Simulation summary

Crystal  Symmetry  System  measured  Functional  Remark  Result
inverse spinel Zn2SnO4  Imma  O vacancy, 8h position, fractional coordinates 0, 0.02, 0.23  -  HSE06  further charges may be stable  (2+/+) double donor level above the valence band 2.00 eV; (2+/+) double donor level below the conduction band 0.82 eV; (+/0) donor level above the valence band 2.04 eV; (+/0) donor level below the conduction band 0.77 eV
K4P2Se6·4H2O  Cmce  -  -  r²SCAN  -  electron effective mass along a 0.43 m_e; effective mass of electrons along the crystallographic c axis 0.53 m_e; effective electron mass in the b direction 8.0 m_e
Y3RhAu2In3  P-62m  -  -  r²SCAN  -  N(EF) including spin-orbit coupling 0.58 per eV per atom
Fe3Al2Si(10-10) surface  P63/mmc  t_film = 12.4 Å  -  r²SCAN+rVV10  -  net magnetic moment μ 1.0 μ_B/atom
AgCuNi2F8(110) surface  Cmmm  a half-occupied layer of AgCu termination above 2 F  -  r²SCAN  -  work function Φ 6.7 eV
CaZnOS  P63mc  -  band gap = 3.7 eV (experimental value quoted from Sambrook et al. 2007)  HSE06  -  calculated smallest direct band-gap energy Eg,dir 3.96 eV
Sr2ScAuO6  Fm-3m  at 3 GPa  -  SevenNet-l3i5 (machine-learned potential)  -  atomic volume 13 Å^3/atom
LaAgSnSe3  Pnma  -  -  r²SCAN+rVV10  -  convex hull distance ΔE_hull 96 meV/atom; cohesion energy 4.27 eV/atom; crystallographic density Dx 6.38 g/cc; formation energy E_f calculated with spin–orbit coupling (SOC) -1.100 eV/atom
Ni3CuAl4  P4/mmm  -  -  LDA  -  density of states within about 0.2 eV of the Fermi energy 0.310 states/eV per atom
NbW6Mo  P4/mmm  -  -  r²SCAN  -  bulk modulus B0 295 GPa
Pd8Ge2Se  C2/m  -  -  r²SCAN  -  reflectivity at 450 nm 49 %; reflectivity at 550 nm 52 %; reflectivity at 633 nm 56 %; reflectivity at 650 nm 56 %
AgAlSeS(11-1) surface  Cc  Ag termination above S, from the bulk band edges  -  HSE06  -  surface ionisation energy 6.4 eV
AgZnGaSe3(010) surface  Cm  AgZnGaSe3 termination above AgZnGaSe3  -  r²SCAN+rVV10  -  surface formation energy 0.4 J/m2
Co2OF3  C2/m  -  -  r²SCAN+U  -  electron effective mass 8.00 m_e
RbTaI6  R-3m  -  -  HSE06  -  atomic volume 49 Å^3/atom
Ni2IO6  Pnnm  -  -  r²SCAN+U, at 300 K with vibrations  -  finite-temperature volume V at 300 K (r²SCAN+U, vibrations included) 11.01 Å^3/atom
Ag2BeGeS4  I-4  holes in the valence band  -  r²SCAN + SOC  -  Seebeck coefficient S at T = 900 K and doping concentration 1e+18 cm⁻³ 819 μV/K; Seebeck coefficient S at T = 900 K and doping concentration 1e+19 cm⁻³ 620 μV/K; Seebeck coefficient S at T = 900 K and doping concentration 1e+20 cm⁻³ 422 μV/K; Seebeck coefficient S at T = 900 K and doping concentration 1e+21 cm⁻³ 222 μV/K
alpha-FeSO4  Cmcm  -  -  r²SCAN+U  -  elastic constant C44 47.4 GPa; elastic constant C55 56.3 GPa; elastic constant C66 36.8 GPa
Pd3AgAu4  C2/m  -  -  r²SCAN  -  maximum ρλ over the transport axes 19.5 ×10⁻¹⁶ Ω m²
AlN  F-43m  +1% biaxial strain in the (001) plane  AlN (F-43m): smallest direct gap = 5.93 eV (film, spectroscopic ellipsometry)  HSE03  -  calculated minimum vertical band gap 5.191 eV
Zr3Ru4Al  Pmmm  -  -  r²SCAN  -  interband contribution to ε2 at 3 eV 22; interband contribution to ε2 at 5 eV 14
CaMg6NiO8  P4/mmm  -  -  r²SCAN+U  -  me* (∥ ab) 3.3 m_e
La3Co7Zn2  R-3m  -  -  r²SCAN  -  E_f 0.0 eV/atom
RbCaCdBr5  C2/c  -  -  r²SCAN+rVV10  -  mh* at 9° from [101] 1.6 m_e; m*h,b 5.0 m_e; mh* at 15° from [10−1] 8.8 m_e
HgBe3Te4(120) surface  Pmn21  -  -  r²SCAN+rVV10  -  surface formation energy 0.4 J/m2
Sr3TiRuO7(101) surface  I4mm  a half-occupied layer of O termination above TiO, O and Sr  -  r²SCAN  -  work function Φ 3.6 eV
Bi2Se3  R-3m  -  band gap = 0.3 eV (quintuple-layer structure, ARPES), band gap = 0.3 eV (rhombohedral, single crystal), density = 7.51 g/cm³ (tetradymite)  HSE06+D3  -  calculated smallest direct band-gap energy Eg,dir 0.58 eV; calculated band-gap energy (incl. SOC) 0.24 eV; crystallographic density Dx 7.98 g/cc; decomposition energy ΔEd (compound minus competing phases) -63 meV/atom
CaMn2SbO4  C2/c  -  -  r²SCAN+U  -  elastic constant C44 16.0 GPa; elastic constant C55 57.6 GPa; elastic constant C66 70.3 GPa; elastic constant C15 13.0 GPa; elastic constant C25 7.5 GPa; elastic constant C35 -3.9 GPa
Sr2AgSbO6  P21/c  -  -  r²SCAN  -  avg. Bader vol. (Ag) 15.7 Å3; avg. Bader vol. (Sr) 16.6 Å3; avg. Bader vol. (Sb) 9.2 Å3; avg. Bader vol. (O) 13.9 Å3
Ca2PdZn3  R-3m  -  -  MACE-MPA-0 (machine-learned potential)  without LO-TO splitting  highest Γ-point phonon frequency 167 1/cm
MgNi2Sb  Fm-3m  (100) surface, ending in half a plane of MgSb over 2 Ni  -  r²SCAN  -  change in distance of the outermost Mg atoms from the slab midplane on relaxation -0.14 angstrom; change in distance of the outermost Sb atoms from the slab midplane on relaxation 0.06 angstrom
Cu2HgSnSe4  Pmn21  holes in the valence band  -  r²SCAN + SOC  The undoped crystal's own electrons and holes change the coefficient by 10 μV/K or more up to 10¹⁹ per cm³ at 300 K, up to 10²⁰ at 600 K and up to 10²⁰ at 900 K, and the second set's often at heavier doping and lower temperature too. Those values, of which some even have their sign reversed, hang on the gap, and on giving electrons and holes the same relaxation time. r2SCAN can close a real gap  Seebeck coefficient S at T = 300 K and doping concentration 1e+18 cm⁻³ -68 μV/K; Seebeck coefficient S at T = 300 K and doping concentration 1e+19 cm⁻³ 39 μV/K; Seebeck coefficient S at T = 300 K and doping concentration 1e+20 cm⁻³ 155 μV/K; Seebeck coefficient S at T = 300 K and doping concentration 1e+21 cm⁻³ 63 μV/K